Ba2Pd6SbP [R-3m]
functional: r2SCAN meta-GGA
average atomic basin volume of barium from Bader analysis: 26.8 Å^3
average atomic basin volume of palladium from Bader analysis: 21.5 Å^3
average atomic basin volume of antimony from Bader analysis: 24.4 Å^3
average atomic basin volume of phosphorus from Bader analysis: 14.9 Å^3

SrCu2Te2 (strontium copper telluride) [I4/mmm]
functional: HSE06 hybrid DFT
ρ_calc: 6.264 g cm⁻³
average distance from each atom to its closest neighbor: 2.847 Å
cell length a: 4.189 Å
c: 14.20 Å
average nearest-neighbor distance at the 4-coordinate Te site: 2.683 Å

ScTi3Cu2 intermetallic [P4mm]
functional: r2SCAN meta-GGA
mean atomic volume: 16.2 Å³/atom

frankdicksonite (barium fluoride), manganese incorporated on the barium sublattice (Mn_Ba)
functional: r2SCAN with HSE06 band edges
0–0 transition energy for electron capture starting from charge state +1: 5.09 eV
E_rel (e⁻ capture at q = +1): 2.60 eV
average phonon energy for electron capture in charge state +1: 52 meV
Huang–Rhys factor (lower bound) for electron capture in the +1 charge state: 49.8
photoluminescence peak energy for radiative recombination of a conduction-band electron with the defect in charge state +1: 2.49 eV

C16F8I2 [P2_1/c]
functional: r2SCAN+D3(BJ)
cell length a: 11.76 Å
unit-cell parameter b: 5.023 Å
c: 14.41 Å
ρ_calc: 2.549 g cm⁻³
average distance from each atom to its closest neighbor: 1.378 Å
β (conventional cell): 113.8 deg
measured: a = 11.826, b = 5.078, c = 14.472 Å (single crystal, 123 K, single-crystal X-ray diffraction, on the paper's own axes)

Ag2Bi2SeS3 [Imm2]
functional: r2SCAN meta-GGA
Vzz(Se): 13.9 ×10²¹ V/m²
η of the EFG at Se: 0.19

TiPd4Al5 intermetallic [P4/mmm], at 300 K
functional: r2SCAN meta-GGA
cubic anharmonic force as a percentage of the harmonic force at classical thermal displacements: 20
percentage share of four-phonon interactions in the scattering of heat-conducting phonons: 24
wave-like tunneling share of κL in percent: 5

Ni5AgCu4Bi2 intermetallic [Cm], on the lattice of Ni5AgCu4Sn2
functional: HSE06 hybrid DFT
DOS within ~0.4 eV of EF: 0.341 states/eV per atom

molybdenum trioxide-II [P2_1/m], electron transport
functional: HSE06 + SOC
Seebeck coefficient at 900 K and a carrier concentration of 1e+18 cm⁻³: -726 μV K⁻¹
Seebeck coefficient at 900 K and a carrier concentration of 1e+19 cm⁻³: -528 μV K⁻¹
Seebeck coefficient at 900 K and a carrier concentration of 1e+20 cm⁻³: -331 μV K⁻¹
Seebeck coefficient at 900 K and a carrier concentration of 1e+21 cm⁻³: -146 μV K⁻¹

HfVNi2Cu2Al2 [P-4m2]
functional: r2SCAN meta-GGA
3d orbital population per Cu atom (occupied states): 9.7
occupied Cu 3d band centre relative to EF: -3.96 eV
3p orbital population per Al atom (occupied states): 2.7
occupied Al 3p band centre relative to EF: -3.70 eV

Sr21In8Pb7 intermetallic [Fm-3m]
functional: r2SCAN meta-GGA
In–In nearest-neighbor distance: 3.01 Å
Sr–In nearest-neighbor distance: 3.42 Å
Sr–Pb nearest-neighbor distance: 3.51 Å

amorphous As26Si23Te51
functional: r2SCAN+rVV10
remark: a learned potential made the glass
volumetric mass density: 4.653 g cm⁻³
elastic modulus: 19.593 GPa
mean coordination number (MCN): 2.757
average bond length: 2.542 Å
formation energy relative to the pure elements: 0.049 eV/atom

Mn3CoAsP3 [Pm]
functional: r2SCAN meta-GGA
Vzz(Co): 0.98 ×10²¹ V/m²
η of the EFG at Co: 0.21
magnitude of e²qQ/h at the Co site: 9.92 MHz
maximum cobalt nuclear quadrupole resonance (NQR) frequency: 2.12 MHz
Vzz(As): -10.8 ×10²¹ V/m²
η of the EFG at As: 0.61

amorphous Si76Zr15Al9 oxide
functional: r2SCAN+rVV10
remark: a learned potential made the glass; the cells have voids; this method failed its lab check; its conductivities tend to be low
600 K thermal conductivity by the Allen-Feldman (AF) method: 0.943 W/(m K)

RbLi2AsS4 [I-42m]
functional: r2SCAN meta-GGA
formation energy per atom: -0.99 eV/atom

Ti2VCl6 (titanium vanadium chloride) [C2/m]
functional: r2SCAN+U+rVV10
3d orbital population per Ti atom (occupied states): 2.7
band center ε_3d − E_VBM of occupied Ti states: -1.44 eV
3d orbital population per V atom (occupied states): 3.6
band center ε_3d − E_VBM of occupied V states: -1.63 eV
3p orbital population per Cl atom (occupied states): 5.5
band center ε_3p − E_VBM of occupied Cl states: -4.61 eV

SnP3 [R-3m]
functional: r2SCAN meta-GGA
remark: metallic, and in good metals electrons carry most of the heat
electronic contribution to the thermal conductivity at 300 K (Wiedemann–Franz law): 27 W/(m K)
bulk-to-shear modulus ratio: 1.67
longitudinal wave speed cL: 4.59 km s⁻¹
transverse sound velocity: 2.65 km s⁻¹
average speed of sound: 2.94 km s⁻¹
Debye temperature: 316 K
κph,min: 0.72 W/(m K)

Na6MgH8 (sodium magnesium hydride) [Fm-3m]
functional: r2SCAN meta-GGA
formation energy per atom: -0.29 eV/atom

CaPdScO4 [C2/c]
functional: r2SCAN meta-GGA
avg. Bader charge (Ca): 1.59 e
avg. Bader charge (Pd): 1.12 e
avg. Bader charge (Sc): 2.09 e
avg. Bader charge (O): -1.20 e

Hf2RuGe2 (hafnium ruthenium germanide) [P4/mbm], (100) surface plane, 12.8 Å film
functional: DFT (PBEsol)
electron work function: 4.13 eV

CsLuS2 (cesium lutetium sulfide) [P6_3/mmc]
functional: r2SCAN and r2SCAN+rVV10
static relative permittivity: 11.1

TaIr2AlSb2 (tantalum iridium aluminum antimonide) [I-42d], (110) surface plane
functional: r2SCAN+rVV10
electron work function: 4.54 eV

C10H20MgO12 [P-1], at 1 GPa
functional: DFT-LDA
harmonic mean of the directional hole effective masses: 4.279 mₑ

TlSbO3 [P-31c]
functional: r2SCAN and r2SCAN+rVV10
ωLO,max: 663 cm-1